DFT results

## rhombohedral CdCN2 in R-3m, rhombohedral
r2SCAN results
volume: 13.2 Å³ per atom
measured: volume 13.10 Å³/atom (diffraction)

## tetragonal Ti2Co2SnSb in I-42d, tetragonal
PBE results
volume: 17.3 Å³ per atom

## SrMn3O6 in P-31m
r2SCAN results
volume: 12.7 Å³ per atom

## cubic KF in Fm-3m, cubic
PET-OMAD-S (machine-learned potential) results
volume: 18.7 Å³ per atom
measured: volume 19.11 Å³/atom (diffraction)